Pr2MgPd4Ag2 (space group C2/m); a learned potential, at 300 K with vibrations, on a structure that the potential relaxed and DFT didn't; V(300 K) from an ML potential including phonons: 19.33 Å³/atom
C5 Lu3 Nb2 (space group R-3m); a learned potential, at 300 K with vibrations, on a structure that the potential relaxed and DFT didn't; V(300 K) from an ML potential including phonons: 12.98 Å³/atom
Ga3 Ni5 (space group Cmmm); a learned potential, at 300 K with vibrations, on a structure that the potential relaxed and DFT didn't; V(300 K) from an ML potential including phonons: 11.78 Å³/atom; vs measured: volume 11.92 Å³/atom (diffraction)
Tb3ZnTl2 (space group P-3m1); a learned potential, at 300 K with vibrations, on a structure that the potential relaxed and DFT didn't; V(300 K) from an ML potential including phonons: 25.45 Å³/atom
Hf3Nb2Ga3H (space group P63/mcm); a learned potential, at 300 K with vibrations, on a structure that the potential relaxed and DFT didn't; V(300 K) from an ML potential including phonons: 16.47 Å³/atom
Ba1 Bi1 K1 (space group Pnma); a learned potential, at 300 K with vibrations, on a structure that the potential relaxed and DFT didn't; V(300 K) from an ML potential including phonons: 42.23 Å³/atom
C6 Lu1 Nd2 (space group I4/mmm); a learned potential, at 300 K with vibrations, on a structure that the potential relaxed and DFT didn't; V(300 K) from an ML potential including phonons: 14.61 Å³/atom
NaBaTa2O6 (space group Fm-3m); a learned potential, at 300 K with vibrations, on a structure that the potential relaxed and DFT didn't; V(300 K) from an ML potential including phonons: 12.99 Å³/atom
Cd17 La2 (space group R-3m); a learned potential, at 300 K with vibrations, on a structure that the potential relaxed and DFT didn't; V(300 K) from an ML potential including phonons: 22.56 Å³/atom; vs measured: Cd17 La2 (P63/mmc): volume 22.81 Å³/atom (diffraction)
Al1 C1 N1 Si1 (space group P3m1); a learned potential, at 300 K with vibrations, on a structure that the potential relaxed and DFT didn't; V(300 K) from an ML potential including phonons: 10.42 Å³/atom
B2 Ga1 Ir5 Zn2 (space group P4/mbm); a learned potential, at 300 K with vibrations, on a structure that the potential relaxed and DFT didn't; V(300 K) from an ML potential including phonons: 12.67 Å³/atom
chromium(III) oxyhydroxide (CrO(OH)) (space group Pmn2$_1$); a learned potential, at 300 K with vibrations, on a structure that the potential relaxed and DFT didn't; V(300 K) from an ML potential including phonons: 7.78 Å³/atom; vs measured: volume 7.70 Å³/atom (diffraction)
Ca1 Ge12 Pt4 (space group Im-3); a learned potential, at 300 K with vibrations, on a structure that the potential relaxed and DFT didn't; V(300 K) from an ML potential including phonons: 18.94 Å³/atom
N3 Nd4 O1 (space group Pm-3m); a learned potential, at 300 K with vibrations, on a structure that the potential relaxed and DFT didn't; V(300 K) from an ML potential including phonons: 16.32 Å³/atom
B4 Fe1 Na1 (space group Pbam); a learned potential, at 300 K with vibrations, on a structure that the potential relaxed and DFT didn't; V(300 K) from an ML potential including phonons: 9.01 Å³/atom
La1 P6 Rh6 Sr4 (space group Im-3m); a learned potential, at 300 K with vibrations, on a structure that the potential relaxed and DFT didn't; V(300 K) from an ML potential including phonons: 18.62 Å³/atom
HoCoPd6 (space group Fm-3m); a learned potential, at 300 K with vibrations, on a structure that the potential relaxed and DFT didn't; V(300 K) from an ML potential including phonons: 15.54 Å³/atom
Ca4NiO6 (space group R-3c); a learned potential, at 300 K with vibrations, on a structure that the potential relaxed and DFT didn't; V(300 K) from an ML potential including phonons: 12.16 Å³/atom